| Crystal | Symmetry | System | Functional | Remark | Result | lab value |
|---|---|---|---|---|---|---|
| CrGaS₂Br₂ | Pmm2 | 2D sheet, 1 layer | DFT-PBEsol | - | maximum local spin moment 2.697 Bohr magnetons | - |
| Rb2ZrBr2Cl4 | I4/m | - | DFT-HSE06 | - | calculated minimum direct band gap 4.35 eV | Rb2ZrBr2Cl4 (alloy, Fm-3m): optical gap = 3.78 eV (optical band gap) |
| TaWTiRu | F4̄3m | - | DFT-r2SCAN | - | cell volume per atom 15.5 A^3/atom | - |
| Na₂NiO₂ | Immm | - | the Bethe-Salpeter equation (on r2SCAN's bands) | - | BSE binding energy of the lowest singlet exciton 1.856 eV; energy of the first bright exciton relative to the lowest singlet exciton 1313 meV; total oscillator strength f_tot of the first bright exciton 0.25 per nm³; first bright exciton's oscillator strength in its most strongly absorbed polarisation 0.7 per nm³; singlet–triplet energy gap ΔEST 888.5 meV | - |
| zincblende beryllium monosulfide | - | at 3 GPa | DFT-PBEsol | - | electron band mass 0.35 mₑ | - |
| Mn₂Hf₃Ta₂O₁₃ | C2/m | - | DFT-PBE | - | mass density 7.24 g/cm³; formation energy ΔEcp relative to the most competing phases 75 meV atom⁻¹; cohesive energy 6.96 eV/atom | - |
| NaCl-type silver monoiodide | - | - | DFT-HSE06 | - | calculated minimum direct band gap 3.51 eV | AgI (P63mc): band gap = 2.8 eV |
| Cs₂Cu(SH)S | P2₁/m | - | r2SCAN+rVV10 | - | enthalpy of formation -0.91 eV/atom | - |
| K₄Ni₃F₁₂ | I4/mmm | - | r2SCAN+U | - | mass density 3.65 g/cm³; D(EF) 0.066 per eV per atom | - |
| spinel CdCr2S4 | Fd-3m | - | r2SCAN+rVV10 | - | Hill-averaged Poisson ratio 0.338; isotropic aggregate VP 5.681 km/s; transverse elastic wave velocity in the polycrystal 2.810 km/s; θD from the mean sound velocity 350.6 K | Debye temperature = 415 K (spinel, 172 to 673 K, calorimetric, heat capacity) |
| rocksalt scandium monosulphide(001) | - | 7.7 Å film | DFT-PBEsol | - | calculated band gap 0.00 eV | bulk ScS (Fm-3m): band gap = 0 eV (a metal, no gap) |
| MgZnTh₂N₄ | Pmma | - | DFT-r2SCAN | - | net spin moment 0.00 μ_B/atom | - |
| BeZnH₄ | C222₁ | - | G0W0 from r2SCAN (with r2SCAN's spin-orbit coupling added) | - | minimum vertical band gap from one-shot GW with spin-orbit coupling 6.58 eV; calculated difference between the direct and fundamental band gaps (G0W0+SOC) 0.00 eV | - |
| Li₃CaMnN₃ | R3̄ | - | DFT-PBE | - | site magnetic moment (max.) 1.33 Bohr magnetons; magnetization 0.00 T; energy by which FM order is favored over the best competing order -123 meV per magnetic atom | - |
| In3P2As | I-4m2 | - | DFT-PBEsol | without LO-TO splitting | highest-frequency Γ mode without LO–TO splitting 315 cm-1 | - |
| double perovskite Ca₂MnReO₆ | - | - | r2SCAN+U | the magnetic order is undecided | site magnetic moment (max.) 4.10 Bohr magnetons; magnetization 0.39 T; magnitude of the spin polarization at the Fermi level 100 %; energy by which FM order is favored over the best competing order 2 meV per magnetic atom | ordered moment = 4.35 μB (for Mn, at 2 K, by neutron diffraction, on a powder) |
| CaBiS2F | P4/nmm | sheet, 2 layers | PBE+D3(BJ) | - | cleavage energy Ecl 0.67 J m⁻² | - |
| KLuInF7 | Amm2 | - | DFT-r2SCAN | without LO-TO splitting | highest-frequency Γ mode without LO–TO splitting 543 cm-1 | - |
| 2H-copper(I) gallium oxide | P6₃/mmc | - | DFT-HSE06 | - | calculated lowest direct bandgap 3.811 eV | CuGaO2 (Pna21): band gap = 1.47 eV (powder, diffuse reflectance absorption edge) |
| zinc monoselenide | - | +2% biaxial strain in the (111) plane | DFT-PBEsol | - | isotropic aggregate VP 4.279 km/s; transverse elastic wave velocity in the polycrystal 2.336 km/s; θD from the mean sound velocity 273.1 K | unstrained ZnSe (F-43m): longitudinal speed of sound = 4.58 km/s, transverse speed of sound = 2.46 km/s, Debye temperature = 271.7 K (calorimetric, extrapolated to 0 K) |
| L12 scandium trialuminide | - | -0.75% biaxial strain in the (001) plane | DFT (LDA) | - | calculated band gap 0.00 eV | - |
| CaInBr₃ | Cmcm | - | r2SCAN+rVV10 | - | mass density 4.13 g/cm³; formation energy ΔEcp relative to the most competing phases -3 meV atom⁻¹; cohesive energy 3.54 eV/atom | - |
| rhombohedral potassium metaniobate | R3m | -0.75% biaxial strain in the (0001) plane | DFT-PBE | - | E_strain 1.209 meV atom⁻¹; avg. in-plane stress (+ = tension) -1.998 GPa | - |
| CaF2-type cobalt disilicide | - | -3% uniaxial strain along [001], other dimensions held | DFT-r2SCAN | - | resistivity ρ at 300 K 8.2 micro-ohm cm | unstrained CoSi2 (Fm-3m): resistivity = 15 μΩ cm (single crystal, 298 K, high residual resistivity from defects) |